PdAgAu4 (P-1)
functional: r2SCAN meta-GGA
calculated band-gap energy: 0.00 eV

CsTl2Mn3Cl9 (R-3m)
functional: r2SCAN+U+rVV10 shifted to the HSE06 gap
direct absorption onset at α = 1 μm⁻¹: 4.99 eV
calculated offset of the absorption onset above the band gap: 0.32 eV
direct absorption onset at α = 10 μm⁻¹: 5.49 eV
direct-transition absorption coefficient α(589 nm): 0.00 per μm
ideal solar cell efficiency for a 0.5 μm thick absorber with direct absorption only: 0.0 %

WNi3P5 (Pmn21)
functional: r2SCAN+rVV10
average volume per atom: 13.2 Å³ per atom

NiRuAl2 (P4/mmm)
functional: r2SCAN meta-GGA
⟨V_Bader⟩(Ni): 16.2 Å3
⟨V_Bader⟩(Ru): 23.5 Å3
⟨V_Bader⟩(Al): 5.2 Å3

SrLaInO4 (Pca2_1), small hole polaron
functional: r2SCAN meta-GGA
energy gain of the trapped state over the delocalized state: 0.48 eV
trap level above the valence band edge: 1.66 eV
lattice distortion energy: 1.18 eV

SbO2 (Pna2_1)
functional: r2SCAN meta-GGA
average volume per atom: 13.0 Å³ per atom
experiment: volume 12.83 Å³/atom (diffraction)

RbInSe2 (C2/c)
functional: r2SCAN+rVV10
distance between the nearest indium and selenium atoms: 2.58 angstrom
distance between the nearest rubidium and selenium atoms: 3.40 angstrom

NdMn2O5 (Pbam)
functional: HSE06 hybrid DFT
ε∞: 5.28
refractive index n: 2.30
refractive index anisotropy (Δn): 0.305
below-gap reflectance: 0.155
electronic dipole polarizability: 13.1 Å³ per formula unit

CuMnTiS4 (Imma)
functional: r2SCAN meta-GGA
magnetic moment per atom: 0.57 μB/atom

HoPdAs (Pnma)
functional: r2SCAN meta-GGA
⟨V_Bader⟩(Ho): 15.6 Å3
⟨V_Bader⟩(Pd): 19.3 Å3
⟨V_Bader⟩(As): 21.8 Å3

Mg4SnSe6 (Cc), F-for-Se substitution (F(Se)), Wyck. 4a, frac. coords. 0.12 0.27 0.29
functional: r2SCAN+rVV10 with HSE06 band edges
ZPL of the conduction-band-to-defect transition (initial charge state 0): 1.47 eV
lattice reorganization energy λ (e⁻ capture, initial q = 0): 1.02 eV
⟨ħω⟩ (e⁻ capture, initial q = 0): 23 meV
lower bound to the Huang-Rhys S factor for electron capture at a centre in charge state 0: 44.7
classical CC-diagram barrier to nonradiative electron trapping by a defect of charge 0: 0.05 eV

C12H14N2NiO4 (C2/c)
functional: r2SCAN+rVV10
energy above the convex hull: 146 meV/atom
cohesive energy: 4.91 eV/atom
volumetric mass density: 1.67 g/cm³

CrN (100) covered by AuSn (10-10)
functional: r2SCAN+rVV10 with HSE06 band edges
remark: this method failed a lab check: a barrier's change between two metals on one substrate
Schottky barrier height for electrons: 0.54 eV
Schottky barrier height for holes: 1.08 eV

Ag2CdO4 (I4_1/a), Cl-for-O substitution (Cl(O))
functional: DD-RSH-CAM
remark: further charges may be stable
(+/0) charge transition level above the VBM: 1.83 eV
donor ionization energy (+/0): 0.74 eV

ZnC2O4N4H6 (Pc), p-type transport
functional: r2SCAN with spin–orbit coupling
Seebeck coefficient S at T = 900 K and doping concentration 1e+18 cm⁻³: 811 μV K⁻¹
Seebeck coefficient S at T = 900 K and doping concentration 1e+19 cm⁻³: 612 μV K⁻¹
Seebeck coefficient S at T = 900 K and doping concentration 1e+20 cm⁻³: 414 μV K⁻¹
Seebeck coefficient S at T = 900 K and doping concentration 1e+21 cm⁻³: 214 μV K⁻¹

NaCu3F7 (C2/c)
functional: HSE06 hybrid DFT
calculated minimum direct band gap: 4.87 eV